Simulation summary

Compound & Space group & Case & Method & Result & experiment \\
\hline
monoclinic Cd1 Cu2 S2 Si1 Te2 & C2 & - & r²SCAN's bands fitted to HSE06's (with spin-orbit coupling) & energy gap Eg of the band structure used, at the HSE06+SOC level 1.55 eV & - \\
wurtzite GaN & P6₃mc & - & r²SCAN+rVV10 & computed lowest direct bandgap 2.35 eV & band gap = 3.44 eV (wurtzite, 300 K) \\
CuPd(110)/CaMoO₄(112) & - & - & r²SCAN+rVV10 & interfacial separation 1.59 Å & - \\
trigonal LaPtAlO₆ (lanthanum platinum aluminum oxide) & P312 & - & r2SCAN & mean La on-site force constant 104 N/m; mean Pt on-site force constant 755 N/m; mean Al on-site force constant 260 N/m; mean O on-site force constant 204 N/m & - \\
TiMnFe2 & P4/mmm & - & r2SCAN & Mn–Fe nearest-neighbor distance 2.59 Å; Ti–Fe nearest-neighbor distance 2.59 Å & - \\
rhombohedral LiH (lithium hydride) & R3m & - & r2SCAN & lowest optical-branch frequency at the BZ center (negative for an imaginary mode) 206.8 1/cm; mean clamped-ion dielectric constant 3.735; direction-averaged n(0) 1.933; optical anisotropy Δn (ne − no) 0.021 & LiH (Fm-3m): electronic permittivity = 3.6 (low temperature), refractive index = 1.9847 (at 589.2 nm, 298 K, prism refraction) \\
tetragonal intermetallic Zr₅In₂Sn & I4/mmm & - & SevenNet-l3i5 (machine-learned potential) & second-order elastic constant C44 37.02 GPa; ν_VRH 0.368; polycrystalline longitudinal sound velocity 4.240 km s⁻¹; polycrystalline shear wave velocity 1.940 km s⁻¹; θD^el 230.9 K & - \\
orthorhombic intermetallic Ta₂RuPt & Cmmm & [001] axis strained by +1.6%, remaining dimensions unchanged & PBEsol+DMFT & computed band gap Eg 0.00 eV & - \\